Computed values

When Tl3Mn2SnCl9 (P-3m1, No. 164) is calculated with hybrid DFT (HSE06), the calculated bandgap energy is 3.56 eV.
Experiment gives NaSbS2 (C2/c) a band gap of 1.73 eV (monoclinic, powder, 300 K, UV-Vis diffuse reflectance). When monoclinic NaSbS2 (r²SCAN-relaxed geometry) is calculated with hybrid DFT (HSE06), the calculated bandgap energy is 1.57 eV.
When Rb2AuCl (R-3m) is calculated with hybrid DFT (HSE06), the calculated bandgap energy is 3.14 eV.
When Rb4K3Au3O2 (Immm, No. 71) is calculated with DFT (r2SCAN), the calculated bandgap energy is 0.54 eV.
When FeCuSb (R3m, No. 160) is calculated with hybrid DFT (HSE06), the calculated bandgap energy is 0.00 eV.
We ran DFT (LDA) on ordered SbSeBr0.5Cl0.5 (Cm, No. 8) and found that its calculated bandgap energy is 0.72 eV.
We ran hybrid DFT (HSE06) on Sr3In2GeSi (Imm2) and found that its calculated bandgap energy is 0.00 eV.
We ran HSEsol on Ag2CdSiSe3S (Cm, No. 8) and found that its calculated bandgap energy is 1.44 eV.
We ran DFT (r2SCAN) on Cu2Au8In (C2/m, No. 12) and found that its calculated bandgap energy is 0.00 eV.
When C10H6Cl6N2Zn (P-4b2, No. 117) is calculated with hybrid DFT (HSE06), the calculated bandgap energy is 4.34 eV.
We ran hybrid DFT (HSE06) on ordered Sn0.25Si0.75 (P1, No. 1) and found that its calculated bandgap energy is 1.17 eV.
When MgSiO3 (enstatite, Pbca) at ambient pressure is measured, the band gap is 8.8 eV (300 K, normal-incidence specular reflectance). We ran GW (G0W0 from r²SCAN) on MgSiO3 (R32, No. 155) (P = 6 GPa) and found that its calculated bandgap energy is 8.69 eV.
We ran hybrid DFT (HSE06) on LiPdAu (Imma, No. 74) (superlattice with a 1 + 1 repeat) and found that its calculated bandgap energy is 0.00 eV.
When SnNb2O5 (C2/m, No. 12) is calculated with r²SCAN+rVV10, the calculated bandgap energy is 0.00 eV.
When AgBiZrS4 (Imma, No. 74) is calculated with DFT (r2SCAN), the calculated bandgap energy is 0.92 eV.
We ran hybrid DFT (HSE06) on Ti6Mn3TlIn2 (Cmmm) and found that its calculated bandgap energy is 0.00 eV.